{"formula": "Ca2ZrSi4O12", "sg": "P21/m", "xc": "DFT (r2SCAN)", "Fröhlich coupling constant α for electrons": 3.60, "Eb (electron polaron) [meV]": 241, "e⁻ polaron eff. mass [m0]": 1.9, "Fröhlich coupling constant α for holes": 9.51, "⟨ħω_LO⟩ [meV]": 63}
{"formula": "2H-Se2W", "case": "Cl interstitial, Δμ at the growth limit of lowest defect ΔHf", "xc": "r²SCAN+rVV10 with HSE06 band edges", "defect formation energy E^f for a mid-gap Fermi level [eV]": 3.19}
{"formula": "C3H6AgClN4", "sg": "Pnma", "xc": "r²SCAN+rVV10", "energy above the convex hull [meV/atom]": 354, "cohesive energy [eV per atom]": 4.06, "density [g/cc]": 2.50}
{"formula": "AgCu2PS4", "sg": "Pmn21", "xc": "HSE12", "calculated largest Eg near the Fermi energy [eV]": 2.933, "calculated highest occupied to lowest unoccupied eigenvalue gap [eV]": 2.933}
{"formula": "MoSi2", "sg": "P4/mmm, no. 123", "measured": "MoSi2 (I4/mmm): volume = 13.42 Å³/atom (diffraction)", "xc": "r²SCAN+SOC", "mean atomic volume [Å3/atom]": 16}
{"formula": "AsCl6NiRb", "sg": "P312, no. 149", "xc": "r²SCAN+U+rVV10 shifted to the HSE06 gap", "n⊥c (λ = 589 nm)": 1.98, "index of refraction along c at a wavelength of 589 nm": 1.93}
{"formula": "Bi5Gd3O12", "sg": "I-43m, no. 217", "case": "300 K", "xc": "DFT (r2SCAN)", "cubic anharmonicity of the forces at classical thermal amplitudes as a percentage of the harmonic term": 16, "100 × τ_4ph⁻¹/τ_total⁻¹ for heat-carrying modes": 8, "coherence contribution to lattice thermal conductivity in percent": 30}
{"formula": "SrZnSb2", "sg": "Pnma", "xc": "r²SCAN+rVV10", "400–700 nm absorption cross section per volume of a sphere in water in the small-particle limit [μm²/μm³]": 9.2, "700–1350 nm absorption cross section per volume of a sphere in water in the small-particle limit [μm²/μm³]": 3.9}
{"formula": "Li7NbO6", "sg": "R3", "xc": "DFT (r2SCAN)", "orientationally averaged effective hole mass (harmonic average) [m0]": 1.264}
{"formula": "ScSbO4", "sg": "P2/c", "xc": "hybrid DFT (HSE06)", "calculated direct band gap [eV]": 4.80, "calculated SOC-corrected band gap [eV]": 4.76}
{"formula": "ZnTiN2", "sg": "I-42d", "xc": "DFT (PBEsol)", "orientationally averaged effective hole mass (harmonic average) [m0]": 0.926, "polycrystalline shear modulus in the Voigt-Reuss-Hill approximation [GPa]": 57.82, "aggregate Young's modulus Y (VRH) [GPa]": 156.0, "second-order elastic constant C11 [GPa]": 219.2, "second-order elastic constant C12 [GPa]": 140.8}
{"formula": "FrMgAlF6", "sg": "Imma", "xc": "r²SCAN shifted to the HSE06 gap + SOC", "long-wavelength index of refraction": 1.47, "optical permittivity ε_opt": 2.15, "real part of the complex refractive index at 589 nm": 1.47, "long-wavelength Δn": 0.003, "Δn at 589 nm": 0.003, "constringence": 100}